Crystal, Space group, Case, Theory, Remark, Result, measured
TlBiS2, R-3m, under 0.5 GPa pressure, GGA-PBEsol, doubtful, "direction-averaged lattice contribution to the thermal conductivity at room temperature 1.487 W/m·K; lattice contribution to the thermal conductivity normal to the c axis at room temperature 1.596 W/m·K; κL,c(300 K) 1.269 W/m·K; κl,avg (300 K, no isotope scattering) 1.488 W/m·K", TlBiS2 (R-3m) at ambient pressure: thermal conductivity = 0.875 W/(m K) (300 K)
InAl3P4, Amm2, -, PET-MAD-S 1.6+D3(BJ) (machine-learned potential), -, "direction-averaged lattice contribution to the thermal conductivity at room temperature 36.18 W/m·K; κl,avg (300 K, no isotope scattering) 36.26 W/m·K", -
ullmannite-type IrBiTe, -, -, PET-MAD-S 1.6 (machine-learned potential), -, "direction-averaged lattice contribution to the thermal conductivity at room temperature 14.29 W/m·K; κl,avg (300 K, no isotope scattering) 14.47 W/m·K", -
wurtzite ZnO, -, sheared by +1.5% between the [0001] and [11-20] axes, r²SCAN, -, "direction-averaged lattice contribution to the thermal conductivity at room temperature 47.45 W/m·K; lattice contribution to the thermal conductivity normal to the c axis at room temperature 45.28 W/m·K; κL,c(300 K) 51.80 W/m·K; κl,avg (300 K, no isotope scattering) 52.74 W/m·K", "unstrained ZnO (P63mc): thermal conductivity = 54 W/(m K) (single crystal, along c, 300 K); unstrained ZnO (wurtzite, P63mc): thermal conductivity = 0.54 W/(cm K) (approximate value), thermal conductivity = 60 W/(m K) (in the basal plane)"